DFT results

## trigonal Bi$_2$CoO$_6$ [P321]
r2SCAN results
remark: the magnetic order is undecided
largest atomic moment: 0.09 μB
magnetisation: 0.02 T
size of the spin polarisation at Fermi level: 12 %
lead of parallel spins over the best other order: 1 meV per magnetic atom

## rhombohedral Mg$_5$ZnSSe$_5$ [R3]
PBEsol results
elastic constant C13: 37.75 GPa
elastic constant C33: 74.98 GPa
elastic constant C44: 15.21 GPa
Poisson's ratio (Hill average): 0.357
longitudinal speed of sound in a polycrystal: 4.646 km/s
transverse speed of sound in a polycrystal: 2.191 km/s

## monoclinic Ca$_3$SnO$_4$ [P2$_1$/m]
r2SCAN results
calculated band gap: 2.55 eV

## orthorhombic CsBeCrSe$_3$ [Cmcm]
r2SCAN+rVV10 shifted to the HSE06 gap results
calculated onset above band gap: 0.09 eV
onset of direct absorption at 10 per μm: 1.96 eV
direct absorption at 589 nm: 12 per μm
efficiency of an ideal solar cell 0.5 μm thick by direct absorption: 25.9 %

## tetragonal Sr$_3$Fe$_2$O$_5$Cl$_2$ [I4/mmm]
r2SCAN+U results
elastic constant (C11): 160 GPa
elastic constant (C12): 102 GPa
elastic constant (C13): 41.5 GPa
elastic constant (C33): 74.5 GPa
elastic constant (C44): 43.0 GPa
elastic constant (C66): 89.7 GPa

## RbLaTiSe4 [P21/m]
r2SCAN+rVV10 results
mean electron mass: 2.60 electron masses

## orthorhombic SrPtIn$_2$ [Cmcm]
r2SCAN results
absorption of a small sphere in water (400 to 700 nm): 18 μm²/μm³
absorption of a small sphere in water (700 to 1350 nm): 6.2 μm²/μm³

## Cd3Zn3S2Te4 [Cm], +1.5% biaxial strain in the (001) plane
Stillinger-Weber (force field) results
lowest optical phonon at the zone centre (negative if imaginary): 51.86 cm⁻¹

## monoclinic V$_3$Al [P2$_1$/m]
r2SCAN results
largest spin moment within a sphere: 1.03 μB

## trigonal SrCaPt$_2$Zn$_2$ [P-3m1]
r2SCAN results
field gradient Vzz (Sr): -4.69 ×10²¹ V/m²
field gradient's asymmetry (Sr): 0.00
quadrupole coupling size (Sr): 34.6 MHz
highest NQR line (Sr): 5.76 MHz
field gradient Vzz (Ca): -0.94 ×10²¹ V/m²
field gradient's asymmetry (Ca): 0.00

## monoclinic Ge$_2$SeTe [Cm]
HSE06 results
calculated smallest direct gap: 1.259 eV
hole mass (harmonic mean over directions): 0.438 m_e
median energy of the optical transitions: 3.233 eV

## triclinic C$_6$H$_3$N$_2$SBr [P-1], vacant C site, Wyckoff position 2i (0.19, 0.26, 0.09), chemical potentials set by the decomposition products
r2SCAN+rVV10 with HSE06 band edges results
remark: further charges may be stable
formation energy with Fermi level at valence band top (charge 0): 0.45 eV

## Sr2MgCu4Ge3 [P-4m2]
r2SCAN results
mean Bader charge (Sr): 1.36 e
mean Bader charge (Mg): 1.46 e
mean Bader charge (Cu): -0.50 e
mean Bader charge (Ge): -0.72 e

## alpha-WCl$_6$
vdW-DF2 results
lattice constant a: 6.251 Å
lattice constant c: 17.105 Å
lab value: a = 6.088, c = 16.68 Å (α)

## MgFe2NiC [P4/mmm]
r2SCAN results
field gradient Vzz (Mg): -0.59 ×10²¹ V/m²
field gradient's asymmetry (Mg): 0.74
quadrupole coupling size (Mg): 2.85 MHz
highest NQR line (Mg): 0.787 MHz
field gradient Vzz (Fe): -10.4 ×10²¹ V/m²
field gradient's asymmetry (Fe): 0.36

## rhombohedral Cr$_2$Ge$_2$STe$_3$ [R3m]
LDA results
density of states within about 0.2 eV of the Fermi level: 0.311 states/eV per atom
spin polarisation near the Fermi level: 99.23 %
largest spin moment on one atom: 4.138 μB

## 1T-ZrS$_2$ [P-3m1]
revPBE results
remark: it relaxed far from the starting structure; the highest polar mode's
TO phonon at Γ: 321 cm⁻¹

## triclinic V$_3$(PO$_4$)$_2$ [P-1]
HSE06 results
calculated band gap: 3.26 eV

## trigonal GeSeS [P-3m1]
r2SCAN results
energy of formation: -0.31 eV per atom

## Co2Ni [Cmcm], (001) surface, ending in Co2Ni over Co2Ni
r2SCAN results
surface energy: 2.28 J/m²

## orthorhombic Mg$_3$Pt$_2$Ge$_3$ [Cmcm]
r2SCAN results
interband ε2 (0.5 eV): 67
interband ε2 (0.75 eV): 48
interband ε2 (1 eV): 28
interband ε2 (1.25 eV): 20
interband ε2 (1.5 eV): 17
interband ε2 (2 eV): 16

## tetragonal Cu$_2$VS$_4$ [P-42m]
rVV10 results
density of states within about 0.4 eV of the Fermi level: 0.664 states/eV per atom

## Im-3m Na(110) on C2/c Ta2O5(111)
r2SCAN+rVV10 results
shortest distance across: 2.23 Å
interface dipole: -1.02 eV

## tetragonal MgGa$_2$Te$_4$ [P-42m]
r2SCAN+rVV10 results
energy of formation: -0.55 eV per atom

## CSi4 [Imm2], +1.5% biaxial strain in the (001) plane
PBEsol results
energy relative to the unstrained cell: 4.273 meV/atom
mean in-plane stress, positive in tension: 2.966 GPa

## Heusler Co$_2$TiGe
r2SCAN, from the Fermi surface results
mean plasma frequency: 2.95 eV

## monoclinic Ba$_2$Ir$_3$O$_8$ [C2/m]
r2SCAN results
density: 8.27 g/cm³
energy above competing phases: 42 meV/atom
cohesive energy: 5.29 eV/atom

## SrHgCl4 [I41/a], (211) surface
r2SCAN results
surface ionization energy: 7.56 eV

## rhombohedral Y$_8$CAs$_3$Te$_4$ [R-3m]
r2SCAN+rVV10 results
elastic constant (C11): 146 GPa
elastic constant (C12): 38.2 GPa
elastic constant (C13): 51.6 GPa
elastic constant (C33): 131 GPa
elastic constant (C44): 61.3 GPa
elastic constant (C14): -18.2 GPa

## rhombohedral CdHPO$_3$ [R-3]
r2SCAN results
volume: 12.4 Å³ per atom
lab value: volume 12.26 Å³/atom (293 K, diffraction)

## monoclinic Cu(SO$_4$)$_2$ [C2/m]
r2SCAN with spin–orbit coupling results
magnetic anisotropy constant: 0.099 MJ/m³
magnetic anisotropy energy: 0.085 meV per magnetic atom

## orthorhombic Lu$_3$TaO$_7$ [Cmcm]
r2SCAN shifted to the HSE06 gap results
onset of direct absorption at 1 per μm: 5.20 eV
calculated onset above band gap: 0.23 eV
onset of direct absorption at 10 per μm: 5.79 eV
direct absorption at 589 nm: 0.00 per μm
efficiency of an ideal solar cell 0.5 μm thick by direct absorption: 0.0 %